Computed values

Compound; Space group; System; Theory; E_form [eV per atom]; measured
tetragonal MnPt7Sb2; I4/mmm, tetragonal; -; r2SCAN meta-GGA; -0.4; -
Sr5Pt2Sn; I4/mcm; -; r2SCAN meta-GGA; -0.8; -
monoclinic Cd2O4S; P2/c, monoclinic; -; rev-vdW-DF2; -1.3; -
PtAgB2F8; P-3m1; -; DFT (PBEsol); -1.9; -
tetragonal Cl7MnTl3; P4/mbm, tetragonal; -; r2SCAN+U+rVV10; -1.1; -
Ba2GeTe2Se2; P21/m; -; r2SCAN+rVV10; -1.5; -
Ni3In2Sb; P6/mmm; -; MACE-MPA-0 (machine-learned potential); -0.2; -
tetragonal CrF6Na; P4_2/mcm, tetragonal; -; r2SCAN+U+rVV10; -2.5; -
tetragonal AlCuGa2La; I-4m2, tetragonal; -; r2SCAN meta-GGA; -0.6; -
cubic BiCu3; Pm-3m, cubic; -; r2SCAN meta-GGA; 0.3; -
hexagonal Co3GaZr2; P6_3/mmc, hexagonal; -; r2SCAN meta-GGA; -0.4; -
Mg2MnRuN4; P2/m; -; r2SCAN meta-GGA; -0.6; -
orthorhombic EuK2MgSb2; Pmc2_1, orthorhombic; -; r2SCAN+rVV10; -0.8; -
rhombohedral Br8CuIn2Rb; R-3, rhombohedral; -; r2SCAN+rVV10; -1.0; -
MgNb2O6; Pbcn; -; PBE0; -2.9; formation enthalpy -2576 kJ/mol (powder, DSC heat of reaction of MgO with Nb2O5)
trigonal BiMgO6Te; P-31c, trigonal; -; r2SCAN meta-GGA; -1.5; -
TaTi3Mo4; Pmmm; -; HSE06 hybrid DFT; 0.0; -
monoclinic CsGe2H6Na; Pm, monoclinic; -; DFT (PBEsol); -0.1; -
LuNi5; P6/mmm; -; r2SCAN meta-GGA; -0.3; -
orthorhombic AuCa4Sn3; Pmm2, orthorhombic; -; r2SCAN meta-GGA; -0.7; -
trigonal Ba3HfO9Zr2; P-3m1, trigonal; -; r2SCAN meta-GGA; -3.6; -
orthorhombic AlGaPtSc; Cmc2_1, orthorhombic; -; r2SCAN meta-GGA; -1.0; -
LaPrFe2Ge6; Pmn21; 2 + 2 superlattice; DFT (PBEsol); -0.6; -
rhombohedral CuNi2Sc4; R-3m, rhombohedral; -; r2SCAN meta-GGA; -0.3; -
scheelite-type calcium molybdate; I4_1/a, tetragonal; -; LAK; -2.8; formation enthalpy -2.6626 eV/atom (single crystal, 298 K)
K6Cu2O5; C2/m; -; r2SCAN meta-GGA; -1.2; -
CuFeSe2; P-42m; -; revPBE; -0.3; -
cubic AgAu2Mn; Fm-3m, cubic; -; r2SCAN meta-GGA; -0.2; -
orthorhombic HgMg5O6; Amm2, orthorhombic; -; DFT (PBEsol); -2.3; -
monoclinic NdTe3Ti; C2/m, monoclinic; -; r2SCAN+rVV10; -1.3; -
LiSrAl3N4; P-1; -; DFT (PBEsol); -1.2; -
cubic Pd2PtSb; F-43m, cubic; -; r2SCAN meta-GGA; -0.3; -